At the HSE06 level, WCa2SrN4 [Pmn21] shows a theoretical smallest direct gap of 3.76 eV, a theoretical band gap including spin-orbit coupling of 3.73 eV and a theoretical minimum direct band gap with spin-orbit coupling of 3.76 eV. According to HSE06, CsK2InCl4 [P2/m] has a theoretical smallest direct gap of 4.39 eV and a theoretical band gap including spin-orbit coupling of 4.24 eV. At the HSE06 level, HgGdSbO [P4/nmm] shows a theoretical smallest direct gap of 0.51 eV. According to HSE06, NiZnMg2O4 [P2/m] has a theoretical smallest direct gap of 4.88 eV. At the HSE06 level, Fe2BiCl8 [C2/m] shows a theoretical smallest direct gap of 0.22 eV and a theoretical band gap including spin-orbit coupling of 0.21 eV. At the HSE06 level, BiLaSrBaO6 [P-1] shows a theoretical smallest direct gap of 3.97 eV, a density ρ of 6.79 g/cm3 and an energy relative to the most stable decomposition products of 10 meV atom⁻¹. At the HSE06 level, TaGaCdO5 [C2/c] shows a theoretical smallest direct gap of 4.22 eV, a theoretical band gap including spin-orbit coupling of 4.14 eV and a theoretical minimum direct band gap with spin-orbit coupling of 4.22 eV. According to HSEsol, SnCdAg2Te4 [I-42m] has a theoretical smallest direct gap of 0.57 eV, a theoretical band gap including spin-orbit coupling of 0.32 eV, a density ρ of 6.08 g/cm3 and an energy relative to the most stable decomposition products of -6 meV atom⁻¹. According to r2SCAN, MgPoO3 [Pnma] has a theoretical smallest direct gap of 3.63 eV and a theoretical band gap including spin-orbit coupling of 2.95 eV. According to optB88-vdW, tetragonal scheelite BiVO4 [I41/a] has a theoretical smallest direct gap of 2.22 eV. According to r2SCAN0, K2GeO3 [Cmc21] has a theoretical smallest direct gap of 6.18 eV and a density ρ of 3.09 g/cm3. Experimentally, K2GeO3 (phase not stated) has a density of 3.4 g/cm³ (294.65 K). According to HSE06, CdSbCl [Ima2] has a theoretical smallest direct gap of 0.84 eV, a theoretical band gap including spin-orbit coupling of 0.66 eV and a theoretical minimum direct band gap with spin-orbit coupling of 0.80 eV. At the HSE06 level, CrSiSe3 [R-3] shows a theoretical smallest direct gap of 2.37 eV. According to HSE06, MnAg2F8 [P-3m1] has a theoretical smallest direct gap of 2.45 eV. According to HSE06, YPb2KBr8 [P2/m] has a theoretical smallest direct gap of 3.90 eV, a theoretical band gap including spin-orbit coupling of 3.25 eV and a theoretical minimum direct band gap with spin-orbit coupling of 3.25 eV. According to HSE06, PaDy3Tl3S8 [R-3m] (remark: 4f levels left out) has a theoretical smallest direct gap of 2.00 eV. At the HSE06 level, Ag2CdGeS4 [Pmn21] shows a theoretical smallest direct gap of 1.76 eV and a theoretical band gap including spin-orbit coupling of 1.75 eV. In the lab, Ag2CdGeS4 (Pna21) shows a band gap of 2.32 eV (UV/vis/NIR diffuse reflectance). At the HSE06 level, K2SeS4 [C2/c] shows a theoretical smallest direct gap of 2.09 eV. According to HSE06+D3, Na2Be4B4O11 [P1] has a theoretical smallest direct gap of 6.95 eV. According to HSE06, Mg3Li2Ge2Se8 [P-4] has a theoretical smallest direct gap of 2.65 eV and a theoretical band gap including spin-orbit coupling of 2.52 eV. According to HSE06, C10H7Br5O2 [Cc] has a theoretical smallest direct gap of 4.30 eV and a theoretical band gap including spin-orbit coupling of 4.17 eV. According to HSE06, Magnéli phase V5O9 [P-1] has a theoretical smallest direct gap of 1.00 eV. Measurements on V5O9 (P-1) find a band gap of 0.2 eV. At the r2SCAN+rVV10 level, C24H26N4O14Zn [P-1] shows a theoretical smallest direct gap of 1.98 eV. At the HSE06 level, IrEuNaH6 [F-43m] shows a theoretical smallest direct gap of 1.89 eV. At the r2SCAN level, RuLi2NaF6 [R3] shows a theoretical smallest direct gap of 0.92 eV. According to HSE06, Y3BSe6 [Cmc21] has a theoretical smallest direct gap of 2.42 eV and a theoretical band gap including spin-orbit coupling of 2.28 eV. At the HSE06 level, aluminum titanate [Pnma] shows a theoretical smallest direct gap of 4.52 eV. At the r2SCAN level, M-dysprosium niobate (remark: 4f levels left out) shows a theoretical smallest direct gap of 4.31 eV. When it is measured, the band gap is 4.9 eV (monoclinic fergusonite, powder, 300 K, diffuse reflectance). At the HSE06 level, RbCsHBr3 [Cmcm] shows a theoretical smallest direct gap of 5.13 eV, a theoretical band gap including spin-orbit coupling of 5.01 eV and a theoretical minimum direct band gap with spin-orbit coupling of 5.01 eV. According to vdW-DF-cx, galena (lead sulfide) [Fm-3m] has a theoretical smallest direct gap of 0.30 eV. In experiments on PbS (Fm-3m), the smallest direct gap is 0.41 eV (rocksalt, 300 K). At the HSE06 level, CrYOSe2 [C2/m] shows a theoretical smallest direct gap of 1.16 eV. At the HSE06 level, strontium ferrate(IV) [P21/m] shows a theoretical smallest direct gap of 1.93 eV.